First-principles data

compound & space group & case & theory & result & experimental value \\
\hline
CuGaSeTe & I2$_{1}$2$_{1}$2$_{1}$ & (100) biaxial strain, ε = +1.6% & PBEsol0 & calculated E$_{g}$^dir 1.570 eV & CuGaSeTe (I-42d): band gap = 1.5 eV (film, optical transmittance and reflectance) \\
C$_{10}$H$_{10}$Cl$_{2}$CdN$_{6}$O$_{2}$ & P$\bar{1}$ & pressurized to 1 GPa & r2SCAN+rVV10 & calculated E$_{g}$^dir 2.743 eV & - \\
ScIn$_{2}$N$_{3}$ & P3m1 & (0001) biaxial strain, ε = -2% & DFT (r2SCAN) & calculated E$_{g}$^dir 1.066 eV & - \\
MgCd$_{5}$S$_{6}$ & P3m1 & - & DD-r2SCANH & calculated E$_{g}$^dir 3.015 eV & - \\
K$_{2}$TlInSb$_{2}$ & Cm & lattice fixed to that of K$_{2}$AlInSb$_{2}$ & hybrid DFT (HSE06) & calculated E$_{g}$^dir 0.819 eV; Voigt–Reuss–Hill shear modulus 5.74 GPa; E$_{Hill}$ 16.10 GPa; ν$_{H}$ 0.402; longitudinal acoustic velocity (polycrystalline average) 2.620 km s⁻¹; S-wave velocity of the polycrystalline material 1.061 km s⁻¹ & - \\
MgPbSSe(11$\bar{2}$0) surface & P$\bar{6}$m2 & d$_{slab}$ = 4.0 Å & hybrid DFT (HSE06) & calculated E$_{g}$^dir 2.759 eV & - \\
CdInGaSe$_{2}$Te$_{2}$ & C2 & +1.2% [001] uniaxial strain & DFT-PBEsol & calculated E$_{g}$^dir 0.899 eV & - \\
CdBeSSe & Pmn2$_{1}$ & - & DD-r2SCANH & calculated E$_{g}$^dir 3.532 eV & - \\